First-principles data

Compound & Space group & Case & Functional & Remark & Calculated band gap [eV] & expt. \\
\hline
TmNiGa$_2$ & Cmcm, no. 63 & - & r2SCAN & 4f levels left out & 0.00 & - \\
Sc$_3$Mo$_4$ & I4/mmm, no. 139 & - & PBEsol & - & 0.00 & - \\
K$_2$Li$_2$CeO$_4$ & C2/m, no. 12 & - & HSE06 & - & 4.31 & - \\
2H-cuprous chromite & - & spins parallel & PBEsol & - & 0.96 & CuCrO2 (R-3m): band gap = 3.2 eV \\
Sr$_2$Zn$_2$O$_2$TeS & P3m1, no. 156 & - & HSE06 & - & 1.61 & - \\
HfMnAu$_6$ & C2/m, no. 12 & +1.2% uniaxial strain along [010] & r2SCAN & - & 0.00 & - \\
PrMo$_2$Si$_2$C & P4/mmm, no. 123 & - & r2SCAN & 4f levels left out & 0.00 & - \\
C$_2$Br$_2$F$_4$ & P2$_1$/c, no. 14 & - & HSE06 & - & 5.78 & - \\
Ti$_8$Nb$_3$SbO$_{26}$ & P2/m, no. 10 & - & HSE06 & - & 3.81 & - \\
Ca$_3$Y$_2$Sb$_4$ & P2$_1$/c, no. 14 & - & r2SCAN & - & 0.30 & - \\
BaAuAl$_2$ & R3m, no. 160 & - & r2SCAN & - & 0.00 & - \\
CaPtAs (110) surface & Pmc2$_1$, no. 26 & 11.7 Å film & HSE06 & - & 0.59 & bulk CaPtAs (I41md): band gap = 0 eV (a metal, no gap) \\
ordered Mg$_{0.5}$Cd$_{0.5}$Po & R3m, no. 160 & - & HSE06 & - & 0.88 & - \\
Sr$_4$As$_2$ClBr & P1, no. 1 & - & CAM-B3LYP & - & 4.58 & - \\
Ir$_4$PdAuZn$_6$ & I4/mmm, no. 139 & -1% uniaxial strain along [001] & PBEsol & - & 0.00 & - \\
ZrNiGe & P2$_1$/m, no. 11 & - & HSE06 & - & 0.00 & - \\
CaSc2PaS6 & R3 & - & HSE06 & - & 2.12 & - \\
Ag$_2$HfBr$_4$Cl$_2$ & C2/m, no. 12 & - & DD-r²SCANH & - & 4.69 & - \\